Simulation summary

r2SCAN+rVV10 run on ZnB₄N₄ (space group P-3m1) finished: volume = 9.7 Å³/atom
r2SCAN run on ThP₂ (space group Pnma) finished: volume = 22.0 Å³/atom
r2SCAN run on ZrRhIrCu (space group Pmmm) finished: volume = 14.9 Å³/atom
r2SCAN+rVV10 run on Sc2RhAu (space group P4/mmm) finished: volume = 17.8 Å³/atom
r2SCAN run on Cs₂NaInBr₄ (space group P2/m) finished: volume = 39.5 Å³/atom
PBEsol run on KInTe₂ (space group I-4m2) finished: volume = 35.5 Å³/atom [measured: KInTe2 (I4/mcm): volume = 33.78 Å³/atom (296 K, diffraction)]
r2SCAN run on Ba₄RuH₁₀ (space group Cmmm) finished: volume = 16.6 Å³/atom
r2SCAN run on ZnAl10O16 (space group R3m) finished: volume = 9.3 Å³/atom
r2SCAN run on lithium nitrate (space group P4₃32) finished: volume = 16.8 Å³/atom
B3PW91 run on LiSr₂AgO₄ (space group P4/mmm) finished: volume = 14.0 Å³/atom
r2SCAN run on Pd₄AlSi (space group Pnma) finished: volume = 14.6 Å³/atom
r2SCAN+rVV10 run on SrSc₂Te₄ (space group Pnma) finished: volume = 30.6 Å³/atom